Simulation summary

In experiments on LaCoO3 (Pm-3m), the volume is 11.15 Å³/atom (diffraction). We ran MACE-MPA-0 (machine-learned potential) on lanthanum cobaltite (space group #74) and found that its volume per atom is 12.0 Å³ per atom. We ran DFT-r2SCAN on Hf2VAl3 (space group P63/mmc) and found that its volume per atom is 17.4 Å³ per atom. We ran DFT-r2SCAN on Sn₃Si₂ (space group #160) (uniaxially strained by +1.6% along [112̄0]) and found that its volume per atom is 28.9 Å³ per atom. When TiAgB (space group #63) is calculated with PET-OMAD-S (machine-learned potential), the volume per atom is 12.3 Å³ per atom. When Zr₃TiTa₂Ge₄ (space group #38) is calculated with PET-MAD-S 1.6 (machine-learned potential), the volume per atom is 17.8 Å³ per atom. We ran DFT-r2SCAN on LaIrSn (space group #189) and found that its volume per atom is 23.1 Å³ per atom. We ran DFT-r2SCAN on MoSi4C5 (space group R3m) (-0.5% biaxial strain in the (0001) plane) and found that its volume per atom is 10.7 Å³ per atom. In the lab, RbI (Fm-3m) shows a volume of 49.47 Å³/atom (diffraction). When rock-salt rubidium iodide is calculated with r2SCAN+rVV10, the volume per atom is 48.7 Å³ per atom. We ran DFT-HSE06 on wurtzite-derived Mg₂SbN₃ (space group #36) and found that its volume per atom is 13.4 Å³ per atom. We ran DFT-PBEsol on CdSnSe₂ (space group #123) and found that its volume per atom is 24.2 Å³ per atom. We ran HSEsol on TiNb2CN2 (space group Cm) and found that its volume per atom is 10.4 Å³ per atom. As measured, C12H12N2Te2 (P-1) has a volume of 11.63 Å³/atom (93 K, diffraction). When C₁₂H₁₂N₂Te₂ (space group #2) is calculated with r2SCAN+rVV10, the volume per atom is 11.2 Å³ per atom. We ran DFT-PBEsol on Nb₄Si₂BC (space group #149) and found that its volume per atom is 13.9 Å³ per atom. When WPd₆In (space group #123) is calculated with DFT-r2SCAN, the volume per atom is 15.4 Å³ per atom. We ran PET-MAD-S 1.6 (machine-learned potential) on YTiNb₂Ge₂ (space group #99) and found that its volume per atom is 19.4 Å³ per atom. When GaAl₄AsSb₄ (space group #160) ((0001) in-plane biaxial strain of +1.5%) is calculated with DFT-HSE06, the volume per atom is 28.7 Å³ per atom. We ran DFT-PBEsol on stannite Cu₂HgSnTe₄ and found that its volume per atom is 29.5 Å³ per atom. We ran DFT-r2SCAN on Cs₃NaAg₂F₉ (space group #164) and found that its volume per atom is 17.2 Å³ per atom. We ran r2SCAN+rVV10 on C₁₆H₂₈CoN₁₀O₁₀ (space group #2) and found that its volume per atom is 8.8 Å³ per atom. When Mg₂Rh₅AlB₂ (space group #127) is calculated with DFT-r2SCAN, the volume per atom is 12.6 Å³ per atom. We ran GFN1-xTB (tight binding) on Cu₂ZnI₄ (space group #121) (uniaxially strained by +2% along [100]) and found that its volume per atom is 33.0 Å³ per atom. When K2ZnTe2 (space group P42/mcm) is calculated with r2SCAN+rVV10, the volume per atom is 34.5 Å³ per atom. When GaInAsSb (space group #156) ((112̄0) in-plane biaxial strain of +1.5%) is calculated with DFT-PBEsol, the volume per atom is 29.0 Å³ per atom. As measured, LaFeO3 (Pnma) has a volume of 12.14 Å³/atom (275 K, diffraction). When lanthanum ferrite (space group #74) is calculated with r2SCAN+U, the volume per atom is 12.2 Å³ per atom.